Calculated properties

In experiments on HfSiSe (P4/nmm), the volume is 18.27 Å³/atom (diffraction). Within r2SCAN+rVV10, HfSiSe [P4/nmm, No. 129] is found to have a volume of 18.1 Å³ per atom. YMoN3 [Ama2] (at 300 K) was studied in r²SCAN, where its median speed (heat carriers along the best direction) equals 3.1 km/s and its median lifetime (heat carriers along the best direction) equals 6.0 ps. Ta₁₂Sn₃As [Pmmm, No. 47] was studied in r²SCAN, where its states at the Fermi level per eV per atom of its element (Ta 5d) equals 1.15, its states at the Fermi level per eV per atom of its element (Sn 5s) equals 0.018, its states at the Fermi level per eV per atom of its element (Sn 5p) equals 0.16, its states at the Fermi level per eV per atom of its element (As 4s) equals 0.016 and its states at the Fermi level per eV per atom of its element (As 4p) equals 0.10. A Sr(Al) center in O₀.₆Al₀.₄ glass (averaged over sites) was studied in HSE06 (remark: this method failed its lab check; a learned potential made the glass), where its transition level above valence band (0/-1) equals 1.07 eV and its transition level below conduction band (0/-1) equals 4.39 eV. Within BEEF-vdW, a nanosheet of ZnPS₃ [R3̄, No. 148] (2-layer) is found to have a cleavage energy of 0.21 J/m². TbCrO3 [Pnma] was studied in r2SCAN+U (remark: 4f levels left out), where its energy above hull equals 0.0 meV/atom, its density equals 7.81 g/cm³ and its net moment without 4f moments equals 0.00 μB per formula unit. CaLa₂MgRu [P4/mmm, No. 123] was studied in r²SCAN, where its width of hyperbolic range equals 0.00 eV and its mean interband ε2 from 800 to 2500 nm equals 38. Within WC, FeIr₂Al₄ [I4/mmm, No. 139] (remark: doubtful: it includes the strain energy of another functional's geometry) is found to have an energy of formation of -0.62 eV per atom. Within HSE06, SrIn₂Te₂Se₂ [Cccm, No. 66] is found to have a calculated least direct gap of 2.57 eV. Within r²SCAN, BaNi₂P₂ [I4/mmm, No. 139] (3 GPa) is found to have a volume of 17.7 Å³ per atom. Within r2SCAN+rVV10, C₈H₁₀CoN₄O₆S₂ [P1̄, No. 2] is found to have a bulk modulus of 34 GPa. Fr₂TcF₆ [P3̄m1, No. 164] was studied in HSE06, where its calculated least direct gap equals 4.48 eV.